| Compound | Symmetry | System | lab value | Method | Remark | Result |
|---|---|---|---|---|---|---|
| Ca3SeC3 | Cmmm | +1.5% [010] uniaxial strain | - | vdW-DF-C09 | - | lowest Γ-point phonon frequency excluding acoustic modes (imaginary reported as negative) 28.57 cm⁻¹ |
| ordered Rb0.5K1.5O | P-4m2 | - | - | PET-OMAD-S (machine-learned potential) | - | lowest Γ-point phonon frequency excluding acoustic modes (imaginary reported as negative) 38.39 cm⁻¹ |
| CaHe2SnF6 | Fm-3m | - | - | DFT (PBEsol) | - | lowest Γ-point phonon frequency excluding acoustic modes (imaginary reported as negative) 41.38 cm⁻¹; mean high-frequency relative permittivity 1.972; static refractive index n(0) averaged over directions 1.404; birefringence Δn (ne − no) 0.000 |
| Zr2TaN3 | Immm | - | - | DFT (PBEsol) | - | lowest Γ-point phonon frequency excluding acoustic modes (imaginary reported as negative) 89.57 cm⁻¹ |
| SrTaP2O8 | C2/m | +1% equibiaxial strain in (001) | - | DFT (r2SCAN) | - | lowest Γ-point phonon frequency excluding acoustic modes (imaginary reported as negative) 41.27 cm⁻¹ |
| beta-Si3N4 | P6_3/m | -2% [0001] uniaxial strain | unstrained Si3N4 (P63/m): thermal conductivity 30 W/(m K) (ceramic, hot-pressed, average of commercial grades), thermal conductivity 69 W/(m K) (in the basal plane, 300 K); unstrained Si3N4 (β, P63/m): thermal conductivity 180 W/(m K) (single crystal, along c, single grain within a sintered ceramic, thermoreflectance microscopy) | DFT (r2SCAN) | - | lowest Γ-point phonon frequency excluding acoustic modes (imaginary reported as negative) 188.8 cm⁻¹; directionally averaged lattice thermal conductivity κL at 300 K 195.2 W m-1 K-1; lattice thermal conductivity κ⊥ (normal to c) at 300 K 132.8 W m-1 K-1; κph ∥ c at 300 K 320.1 W m-1 K-1; average lattice thermal conductivity of the isotopically pure crystal at 300 K 205.4 W m-1 K-1 |
| B2AsN | P-4m2 | - | - | DFT (PBEsol) | - | lowest Γ-point phonon frequency excluding acoustic modes (imaginary reported as negative) 305.9 cm⁻¹ |
| CsK2I3 | P-3m1 | - | - | PET-OMat-S (machine-learned potential) | - | lowest Γ-point phonon frequency excluding acoustic modes (imaginary reported as negative) 32.99 cm⁻¹ |
| Ag2ThBr6 | P-31m | - | - | rVV10 | - | lowest Γ-point phonon frequency excluding acoustic modes (imaginary reported as negative) 20.92 cm⁻¹ |
| beta-NaFeO2-type ZnGeN2 | - | +2% [100] uniaxial strain | ZnGeN2 (Pna21): refractive index 2.34 (film, at 632.8 nm, in the basal plane, TM guided mode, assumed to be n_y) | DFT (r2SCAN) | - | lowest Γ-point phonon frequency excluding acoustic modes (imaginary reported as negative) 129.9 cm⁻¹; mean high-frequency relative permittivity 5.566; static refractive index n(0) averaged over directions 2.359 |
| Ca2ZnNSb | P4/mmm | - | - | vdW-DF3-opt2 | - | lowest Γ-point phonon frequency excluding acoustic modes (imaginary reported as negative) 43.85 cm⁻¹ |
| Pb4SbBr5 | C2/m | - | - | SevenNet-l3i5 (machine-learned potential) | - | lowest Γ-point phonon frequency excluding acoustic modes (imaginary reported as negative) 15.28 cm⁻¹ |
| Hg2Cd2SeTe3 | Fmm2 | - | - | PET-OMAD-S (machine-learned potential) | - | lowest Γ-point phonon frequency excluding acoustic modes (imaginary reported as negative) 19.03 cm⁻¹; directionally averaged lattice thermal conductivity κL at 300 K 0.955 W m-1 K-1; average lattice thermal conductivity of the isotopically pure crystal at 300 K 0.957 W m-1 K-1 |
| γ'-MoC | P63/mmc | - | - | PET-OMat-S (machine-learned potential) | - | lowest Γ-point phonon frequency excluding acoustic modes (imaginary reported as negative) 121.7 cm⁻¹ |
| MnP-type WP | Pnma | (010)-plane biaxial strain: +2%, cell clamped out of plane | - | DFT (r2SCAN) | - | lowest Γ-point phonon frequency excluding acoustic modes (imaginary reported as negative) 109.2 cm⁻¹ |
| Na4Zn | I4/mmm | - | - | PET-OMAD-S (machine-learned potential) | - | lowest Γ-point phonon frequency excluding acoustic modes (imaginary reported as negative) 51.99 cm⁻¹ |
| BaMgOS | P6_3mc | - | - | hybrid DFT (HSE06) | - | lowest Γ-point phonon frequency excluding acoustic modes (imaginary reported as negative) 50.12 cm⁻¹ |
| Ba2Ag2S2Se | C2/m | - | - | SevenNet-l3i5 (machine-learned potential) | - | lowest Γ-point phonon frequency excluding acoustic modes (imaginary reported as negative) 46.49 cm⁻¹ |
| B4PAsSb2 | R3m | - | - | hybrid DFT (HSE06) | - | lowest Γ-point phonon frequency excluding acoustic modes (imaginary reported as negative) 84.12 cm⁻¹ |
| Cd2Si2PSbAs2 | C2 | - | - | DFT (r2SCAN) | - | lowest Γ-point phonon frequency excluding acoustic modes (imaginary reported as negative) 49.77 cm⁻¹ |
| GaVO4 | P2/c | lattice fixed to that of InVO4 | - | DFT (r2SCAN) | - | lowest Γ-point phonon frequency excluding acoustic modes (imaginary reported as negative) -76.36 cm⁻¹; mean high-frequency relative permittivity 6.492; static refractive index n(0) averaged over directions 2.548 |
| MgZn2Se3 | Pmn2_1 | - | MgZn2Se3 (alloy, P63mc): thermal conductivity 2.287 W/(m K) (295 K, photopyroelectric calorimetry) | DFT (r2SCAN) | - | lowest Γ-point phonon frequency excluding acoustic modes (imaginary reported as negative) 44.05 cm⁻¹; directionally averaged lattice thermal conductivity κL at 300 K 12.09 W m-1 K-1; average lattice thermal conductivity of the isotopically pure crystal at 300 K 12.69 W m-1 K-1 |
| WMoS4 | P-6m2 | - | - | GFN1-xTB (tight binding) | doubtful: it relaxed to a cell whose proportions differ from the given one's by over 8% | lowest Γ-point phonon frequency excluding acoustic modes (imaginary reported as negative) 22.71 cm⁻¹ |
| MoMn2Al5 | I4/mmm | - | - | SevenNet-l3i5 (machine-learned potential) | - | lowest Γ-point phonon frequency excluding acoustic modes (imaginary reported as negative) 116.5 cm⁻¹ |
| PtAg3 | Pm-3m | +1% [001] uniaxial strain | - | WC | - | lowest Γ-point phonon frequency excluding acoustic modes (imaginary reported as negative) 113.7 cm⁻¹ |
| MoPt2 | Immm | -1% [100] uniaxial strain | - | hybrid DFT (HSE06) | - | lowest Γ-point phonon frequency excluding acoustic modes (imaginary reported as negative) 112.5 cm⁻¹ |
| IrGaS | Pmn2_1 | - | - | GAM | - | lowest Γ-point phonon frequency excluding acoustic modes (imaginary reported as negative) 89.68 cm⁻¹ |
| ordered AlAs0.5Sb0.5 | P3m1 | - | - | DFT (LDA) | - | lowest Γ-point phonon frequency excluding acoustic modes (imaginary reported as negative) 53.61 cm⁻¹ |
| P2Te2S | R-3m | - | - | rVV10 | - | lowest Γ-point phonon frequency excluding acoustic modes (imaginary reported as negative) -72.68 cm⁻¹ |
| SiF4 | I-43m | - | - | r²SCAN+D3(BJ) | doubtful | lowest Γ-point phonon frequency excluding acoustic modes (imaginary reported as negative) 121.0 cm⁻¹ |
| ZnBiBr | Cmcm | - | - | r²SCAN+D3(BJ) | - | lowest Γ-point phonon frequency excluding acoustic modes (imaginary reported as negative) 15.23 cm⁻¹ |
| Ag2HgGeSe3Te | Cm | at 4 GPa | - | PET-OMAD-S+D3(BJ) (machine-learned potential) | - | lowest Γ-point phonon frequency excluding acoustic modes (imaginary reported as negative) 22.12 cm⁻¹ |